When the 99Ru Mössbauer spectrum of Ag3RuF7 (space group Cm) is calculated with r2SCAN, the chemical isomer shift of Ru relative to ruthenium metal is -0.52 mm/s, the e²qQ for Ru is 1.47 mm/s, the electric field gradient V<sub>zz</sub> at Ru is 19.0 ×10²¹ V/m² and the ruthenium electric field gradient (EFG) asymmetry parameter is 0.24.

We ran r2SCAN on a tetragonal yttrium manganese silicide YMn2Si2(101) slab (space group No. 139) (half a plane of Y termination above Mn) and found that its work function is 3.30 eV.

We ran HSE06 on Ag<sub>2</sub>TiO<sub>3</sub> (space group C2/c, no. 15) and found that its calculated minimum direct band gap is 2.70 eV and its calculated band gap with SOC is 2.61 eV.

When α-Li<sub>2</sub>O is calculated with HSE06+BSE, the E<sub>b</sub>^exc of the direct-exciton ground state is 0.977 eV, the E<sub>opt</sub> (first bright exciton) is 6.148 eV and the refractive index at 589 nm including excitonic effects is 1.833. In the lab, Li2O (Fm-3m) shows a refractive index of 1.644 (at 589 nm, handbook value).

We ran r2SCAN on Ti<sub>4</sub>PdBi (space group C2/m, no. 12) and found that its number of electrons in occupied 3d states per Ti atom is 2.9, its centroid of the occupied Ti 3d PDOS (E<sub>F</sub> = 0) is -1.44 eV, its number of electrons in occupied 4d states per Pd atom is 9.2, its centroid of the occupied Pd 4d PDOS (E<sub>F</sub> = 0) is -3.78 eV, its number of electrons in occupied 6s states per Bi atom is 1.7 and its centroid of the occupied Bi 6s PDOS (E<sub>F</sub> = 0) is -11.97 eV.

When Mg<sub>i</sub> in Mg<sub>2</sub>SeS (space group R-3m, no. 166) (in the growth that favours it most) is calculated with r²SCAN with HSE06 band edges (remark: further charges may be stable), the defect formation enthalpy with the Fermi energy at midgap is 1.78 eV.

When C22H24CdCl2N8O2S2 (space group P-1) is calculated with r²SCAN+rVV10, the average Bader volume per Cd atom is 15.1 Å3, the average Bader volume per C atom is 9.4 Å3, the average Bader volume per O atom is 14.7 Å3, the average Bader volume per N atom is 12.8 Å3, the average Bader volume per H atom is 6.1 Å3 and the average Bader volume per S atom is 22.5 Å3.

We ran r2SCAN on Ba<sub>2</sub>MoO<sub>3</sub>F<sub>4</sub> (space group Cc, no. 9) (at 300 K) and found that its phonon frequency below which 50% of the heat is carried for a grain size of 100 nm is 46 1/cm and its phonon frequency below which 90% of the heat is carried for a grain size of 100 nm is 685 1/cm.

We ran rVV10 on As<sub>S</sub> (site 1 of 3) in PtTa<sub>2</sub>S<sub>6</sub> (space group C2/m, no. 12) (1 in 18) and found that its ΔE<sub>sub</sub> is 1.66 eV.

When Mg<sub>2</sub>MnRuAs<sub>2</sub> (space group Ibam, no. 72) is calculated with r2SCAN, the ω<sub>p</sub> is 1.57 eV, the Fermi-surface rms average of v<sub>F</sub> is 2.26 ×10⁵ m/s, the product of electrical resistivity ρ and carrier mean free path λ is 49.4 ×10⁻¹⁶ Ω m², the ω<sub>p</sub>,min is 1.01 eV, the maximum Drude plasma frequency is 1.84 eV and the best-axis ρλ is 32.1 ×10⁻¹⁶ Ω m².

We ran r²SCAN+rVV10 on yttrium orthosilicate (11-1) (C2/c) grown on tellurium dioxide (100) (P4<sub>1</sub>2<sub>1</sub>2) and found that its ideal work of separation (W<sub>sep</sub>) is 1.02 J m-2, its shortest interatomic distance across the interface is 2.06 Å and its interfacial dipole shift is 0.14 eV.

We ran HSE06 on thio-LISICON Li<sub>4</sub>GeS<sub>4</sub> and found that its calculated minimum direct band gap is 3.67 eV and its calculated band gap with SOC is 3.60 eV. When Li4GeS4 (Pnma) is measured, the band gap is 4.13 eV (orthorhombic).

When Fe<sub>3</sub>(PO<sub>4</sub>)<sub>2</sub>(OH)<sub>2</sub> (space group P2<sub>1</sub>/c, no. 14) is calculated with r²SCAN+U, the energy above the ground-state hull is 0.0 meV per atom and the volumetric mass density is 3.63 g/cm^3. Experiment gives it a density of 3.6 g/cm³ (barbosalite).

When MgGa2TiO6 (space group R3) (on the lattice of MgAl2TiO6) is calculated with r2SCAN, the calculated direct band gap is 4.085 eV.

When La<sub>3</sub>BiPO (space group P2<sub>1</sub>/m, no. 11) is calculated with r²SCAN+rVV10, the ħω_p (intraband, unscreened) is 2.09 eV, the unscreened plasma energy (minimum over polarisation directions) is 1.65 eV, the lowest plasmon frequency is 12.18 eV, the opaque-surface solar absorptance α<sub>sol</sub> is 69 %, the luminous transmittance of a 10 nm thick film is 49 % and the spectral extent of optical hyperbolicity is 0.00 eV.

We ran mBEEF on neutral V<sub>Mg</sub> in MgPtAs (space group F-43m, no. 216) (48-atom cell) and found that its density of states N(E) averaged over approximately E<sub>F</sub> ± 0.4 eV is 0.396 states/eV per atom.